Crystal, Space group, System, measured, Functional, Result
Sr2AuSb, Fm-3m, -, -, PBEsol+D3(BJ), computed Eg (direct) 0.657 eV
lithium metagermanate, Imm2, -, Li2GeO3 (Cmc21): optical gap = 6.0 eV, HSE06, computed Eg (direct) 4.957 eV; mh* (harmonic average over directions) 2.115 mₑ
CuAgAl2C2O2Cl8, P1, +1.5% uniaxial strain along [010], -, r2SCAN, computed Eg (direct) 3.926 eV
CaBe2As2, P-3m1, -, -, PBEsol, computed Eg (direct) 1.319 eV
Sc3InY2N6, Pmmm, -, -, DSH, computed Eg (direct) 1.620 eV
PbHg3S3Te, R3m, -, -, HSE06, computed Eg (direct) 0.591 eV
BaSrTiS4, P21/m, -, -, PBEsol0, computed Eg (direct) 3.881 eV
InAl3Sb2As2, R3m, -1.5% biaxial strain in the (0001) plane, -, r²SCANh, computed Eg (direct) 0.594 eV
SnGeSi6, I-4, -1.2% biaxial strain in the (100) plane, -, HSE06, computed Eg (direct) 1.005 eV; mh* (harmonic average over directions) 0.201 mₑ; strain-induced change in total energy 3.276 meV/atom; average of the two in-plane principal stresses (tension taken as positive) -2.004 GPa
Hg2Cd3Se4Te, Imm2, on the lattice of Hg2Zn3Se4Te, -, HSE06, computed Eg (direct) 0.798 eV
Rb2InGaAs2O, Cm, at 3 GPa, -, DD-RSH-CAM, computed Eg (direct) 2.148 eV
SnBi2ZrO6, R3, +4.5% shear strain between [0001] and [1-100], -, r2SCAN, computed Eg (direct) 2.278 eV
C3H7PO2, P-1, -, -, MGGAC, computed Eg (direct) 5.023 eV
HP3-silicon(IV) sulfide, -, +0.8% biaxial strain in the (110) plane, -, M06, computed Eg (direct) 5.131 eV
WSTe, -, "2D slab, two layers, parallel, S over W", -, rev-vdW-DF2, computed Eg (direct) 0.501 eV
LiBa2CuAs2, P-6m2, on the lattice of LiBa2CuP2, -, GW (G₀W₀@HSE06), computed Eg (direct) 1.055 eV